Calculated properties

Ba4N2F (space group R-3m, rhombohedral) / r2SCAN+rVV10 (remark: metallic, and in good metals electrons carry most of the heat) / bulk over shear modulus 4.22 / longitudinal sound speed 2.79 km/s / transverse sound speed 1.18 km/s / mean sound speed 1.34 km/s / Debye temperature 132 K / minimum lattice thermal conductivity 0.31 W/(m K)
YIn2N3 (space group Cmc2_1, orthorhombic) / HSE06 hybrid DFT / complexity factor of the holes in HSE06 1.9 / hole mass in HSE06, in the lightest direction 2.67 mₑ / hole mass in HSE06, in the heaviest direction 8.01 mₑ / least vertical distance from the holes' band to the next, near its edge, in HSE06 0.06 eV / assured complexity factor of the holes in HSE06 0.8 / assured density-of-states mass of the holes in HSE06 2.62 mₑ
CuAu-ordered Ga0.5Al0.5N (space group P-4m2, tetragonal), electrons as charge carriers / r2SCAN + spin-orbit coupling / Seebeck coefficient at 900 K (doping 1e+18 per cm³) -472 μV/K / Seebeck coefficient at 900 K (doping 1e+19 per cm³) -279 μV/K / Seebeck coefficient at 900 K (doping 1e+20 per cm³) -120 μV/K
L12 TaIr3 (space group Pm-3m, cubic), at 8 gigapascals / HSE06 hybrid DFT / volume 14 Å³/atom [experimental value: TaIr3 (Pm-3m) at ambient pressure: volume 14.70 Å³/atom (diffraction)]
Sc2NiPtC (space group P4/mmm) / r2SCAN meta-GGA / quadrupole coupling size (Ni) 23.4 MHz / highest NQR line (Ni) 11.7 MHz / field gradient Vzz (C) -1.77 ×10²¹ V/m² / field gradient's asymmetry (C) 0.00
CuIn5Se8 (space group F-43m, cubic), at a temperature of 300 K / r2SCAN+rVV10 / frequency below which heat is carried (50%) 24 cm-1 / frequency below which heat is carried (90%) 68 cm-1
Sr3Pt7Au2 (space group R-3m, rhombohedral) / r2SCAN meta-GGA / states at the Fermi level 0.56 per eV per atom
Nb6CN5 (space group Amm2, orthorhombic) / r2SCAN meta-GGA / density of states within about 0.4 eV of the Fermi level 0.123 states/eV per atom
Ti3TaFe2 (space group P4/mmm, tetragonal) / r2SCAN + spin-orbit coupling / orbital moments (spins along a, Ta) 0.001 μB
pyrite-type ruthenium(IV) sulfide / r2SCAN shifted to the HSE06 gap / direct absorption at 589 nm 0.00 per μm / efficiency of an ideal solar cell 0.5 μm thick by direct absorption 6.2 %
CeScS3 (space group Cmcm, orthorhombic) / r2SCAN meta-GGA / field gradient Vzz (Sc) -1.78 ×10²¹ V/m² / field gradient's asymmetry (Sc) 0.41 / quadrupole coupling size (Sc) 9.49 MHz / highest NQR line (Sc) 2.00 MHz
hexagonal tantalum heminitride (space group P-31m, trigonal) / r2SCAN meta-GGA / share of the equilibrium shape on {0001} 10.2 %